DFT results

When Pb2SbAsTe5 (space group P3m1) is calculated with HSE06, the calculated smallest direct gap is 0.492 eV.

When w-BN (space group P63mc) is calculated with PBEsol, the calculated smallest direct gap is 8.199 eV. When BN (hexagonal (h-BN), P63/mmc) is measured, the smallest direct gap is 6.45 eV (film, doped, 300 K, photocurrent excitation spectroscopy).

When a 2D slab of W2Se3S (both in-plane lattice constants changed by +2%) is calculated with HSE06, the calculated smallest direct gap is 1.985 eV.

We ran mBJ on B2AsSb (space group R3m) (+1.5% [0001] uniaxial strain, lateral dimensions fixed) and found that its calculated smallest direct gap is 1.961 eV.

We ran HSE06 on zinc-blende AlP (under 3 GPa) and found that its calculated smallest direct gap is 4.513 eV. Experimentally, AlP (zincblende, F-43m) at ambient pressure has a smallest direct gap of 3.62 eV (298 K).

When cinnabar-type HgSe (space group P3221) ((0001) plane strained biaxially by +1.5%) is calculated with GW (G0W0@PBE), the calculated smallest direct gap is 1.282 eV. Experiment gives unstrained HgSe (F-43m) a band gap of 0.0 eV (zero-gap material).

We ran HSE06@PBE on ZnHgCaTe3 (space group P3m1) and found that its calculated smallest direct gap is 1.171 eV.

When B1 MgO is calculated with GW (G0W0@PBE), the calculated smallest direct gap is 7.205 eV. In the lab, it shows a band gap of 7.8 eV (rock-salt, approximate).

We ran PBE+D3 on CuAu-I AlGaAs2 and found that its calculated smallest direct gap is 0.975 eV.

We ran GW (G0W0@PBE) on marcasite-type FeSe2 (space group Pnnm) ((100) plane strained biaxially by +2.4%, remaining dimensions unchanged) and found that its calculated smallest direct gap is 0.711 eV.

When vacancy-ordered double perovskite Cs2TeI6 ((001) plane strained biaxially by +2.4%) is calculated with HSE06@PBE, the calculated smallest direct gap is 2.215 eV.

When tetragonal PtS (under uniaxial strain of -0.5% in the [001] direction) is calculated with HSE06, the calculated smallest direct gap is 1.871 eV. Experimentally, unstrained PtS (P42/mmc) has a band gap of 0.64 eV (thermal gap).

We ran HSE06@PBE on InBN2 (space group P-4m2) ((110) plane strained biaxially by -1%) and found that its calculated smallest direct gap is 2.039 eV.

When Al2InPAs2 (space group I-4m2) ((001) plane strained biaxially by +1.5%) is calculated with LDA, the calculated smallest direct gap is 1.174 eV.

When O3-RhNaO2 is calculated with PBEsol, the calculated smallest direct gap is 1.357 eV. In the lab, it shows a band gap of 1.8 eV (298 K, UV-vis diffuse reflectance).

When wurtzite MgSe is calculated with PBE, the calculated smallest direct gap is 2.548 eV. When MgSe (zincblende, F-43m) is measured, the band gap is 4.0 eV.